Calculated properties

compound; symmetry; case; method; volume per atom [Å³/atom]; expt.
BaZn2O3; Immm, No. 71; no spin; r²SCAN; 13.3; -
sodium triborate (NaB3O5); Pna2_1, No. 33; -; r²SCAN; 9.7; NaB3O5 (P21/c): volume = 11.12 Å³/atom (diffraction)
thallium selenoiodide (Tl6SeI4); P4/mnc, No. 128; -; r²SCAN0; 39.3; volume = 37.04 Å³/atom (diffraction)
V3WAl; P-1, No. 2; -; r²SCAN; 14.2; -
NbRuFeIn; F-43m; -; BEEF-vdW; 15.5; -
Mo3Te5; Pm, No. 6; -; r²SCAN+rVV10; 25.7; -
Ba5SrNd2Fe4O15; Cc, No. 9; -; r²SCAN+U+rVV10; 15.4; -
CoPtSi2; Pmc2_1, No. 26; -; r²SCAN; 13.2; -
scheelite-type calcium molybdate; -; -; rev-vdW-DF2; 13.0; volume = 12.98 Å³/atom (diffraction)
Mo3WGe8; Immm; -; PBEsol; 14.9; -
Ba2Sr2Sn15; R-3m, No. 166; -; r²SCAN; 31.2; -
TiPdCuIn; F-43m, No. 216; -; BEEF-vdW; 16.4; -
InSbTe4; C2/m, No. 12; -; HSE06+D3; 29.0; -
BaAuGa3; I4mm; -; r²SCAN-L; 23.0; -
Nb2MoCu; P4/mmm, No. 123; -; r²SCAN; 15.9; -
NbMo2O6; Pc, No. 7; -; r²SCAN+U; 11.9; -
Ti3NiIr2In2Ga; Amm2, No. 38; -; r²SCAN; 15.9; -
Cu2GeSb2; I-42d, No. 122; -; PBEsol; 22.7; -
Pd4PtIn5; P4/mmm; -; r²SCAN; 17.5; -
Mg3NTe2; C2/m, No. 12; -; r²SCAN+rVV10; 23.7; -
HfSnO4; I4_1/amd, No. 141; -; LDA; 12.5; -
Pt7Ni2; P-31m, No. 162; -; BEEF-vdW; 15.1; -
Mg2SnSiAs4; I-4, No. 82; -; PBEsol; 25.4; -
PtHg2; P4/mmm, No. 123; -; OFR2; 21.9; volume = 21.33 Å³/atom (diffraction)